1. V2InC (P63/mmc): DFT-PBEsol unit-cell edge length a 2.985 angstrom, unit-cell edge length c 13.43 angstrom, density 7.332 g/cm³, ⟨d_NN⟩ 2.233 angstrom
2. C5H5O2N3 (P2_1/m, monoclinic): r²SCAN+rVV10 occupation n_2p per C atom 2.4, barycentre of the filled part of the C 2p band referenced to the valence band edge E_v -5.23 eV, occupation n_1s per H atom 0.7, barycentre of the filled part of the H 1s band referenced to the valence band edge E_v -5.70 eV, occupation n_2p per O atom 4.6, barycentre of the filled part of the O 2p band referenced to the valence band edge E_v -3.38 eV
3. tellurantimony (antimony tritelluride): vdW-DF-cx rigidity modulus μ of the isotropic aggregate 24.2 GPa, isotropic Young's modulus 60.2 GPa, isotropic Poisson's ratio 0.241, elastic stiffness coefficient c11 79.8 GPa, elastic stiffness coefficient c12 19.5 GPa, elastic stiffness coefficient c13 27.1 GPa; vs experiment: shear modulus 18 GPa (polycrystal, 300 K, resonant ultrasound), Young's modulus 45 GPa (polycrystal, 300 K, resonant ultrasound)
4. ordered Mg0.5Hg0.5Se (Cm, monoclinic): r²SCAN and r²SCAN+rVV10 highest LO frequency of the IR-active modes 315 1/cm
5. VInF6 (R-3, rhombohedral): r²SCAN+U Weiss constant θ 0.48 K
6. AgCuGa2O4 (P-6m2): DFT-r2SCAN maximum phonon frequency 758 1/cm, highest long-wavelength LO phonon frequency ω_LO 758 1/cm, average phonon frequency ⟨ω⟩ 338 1/cm, T_D derived from the average phonon frequency 648 K, widest gap in the phonon density of states 29 1/cm, zero-point vibrational energy (ZPVE) 62.8 meV atom⁻¹
7. CrAu7 (Fm-3m): DFT-r2SCAN modulus of rigidity 25.8 GPa, Young's modulus of elasticity 73.2 GPa, Poisson's ratio ν 0.42, density 17.1 g/cm³, bulk modulus 146 GPa, universal anisotropy factor A_U 0.96
8. SrAlB3O7 (Cmme): DFT-r2SCAN effective mass of electrons 0.78 mₑ
9. Bi2Ir (P2_1/c, monoclinic): r²SCAN + spin-orbit coupling (remark: The undoped crystal's own electrons and holes change the coefficient by 10 μV/K or more up to 10²⁰ per cm³ at 300 K, up to 10²⁰ at 600 K and up to 10²¹ at 900 K, and the second set's often at heavier doping and lower temperature too. Those values, of which some even have their sign reversed, hang on the overlap, and on giving electrons and holes the same relaxation time. HSE06 gives these bands a gap of 0.07 eV) undoped electrical conductivity over relaxation time along the best-conducting direction at 300 K 3.9 ×10¹⁸ per Ω m s, undoped electrical conductivity over relaxation time along the best-conducting direction at 600 K 8.1 ×10¹⁸ per Ω m s, undoped electrical conductivity over relaxation time along the best-conducting direction at 900 K 15 ×10¹⁸ per Ω m s, relaxation-time-normalized conductivity at 300 K (undoped, second-highest principal value) 3.8 ×10¹⁸ per Ω m s, relaxation-time-normalized conductivity at 600 K (undoped, second-highest principal value) 7.7 ×10¹⁸ per Ω m s, relaxation-time-normalized conductivity at 900 K (undoped, second-highest principal value) 14 ×10¹⁸ per Ω m s
10. CaEu(CN2)Cl2 (Cm): DFT-r2SCAN electron mass parallel to the b-axis 1.5 mₑ, m_e* (21° from c*) 1.6 mₑ, electron mass 12° off the [10−1] direction 1.9 mₑ
11. MgHgTe2 (R3m), P on Te's site: a hydrogen-like model (on r²SCAN+rVV10's band mass) (remark: a hydrogen-like estimate) acceptor CTL w.r.t. VBM 0.04 eV, min(E_T − E_V, E_C − E_T) for the deepest defect level 0.04 eV
12. MgSrBaTeO6 (F-43m, cubic), at T = 300 K: DFT-r2SCAN frequency at 50% cumulative lattice thermal conductivity for 100 nm grains 100 1/cm, frequency at 90% cumulative lattice thermal conductivity for 100 nm grains 329 1/cm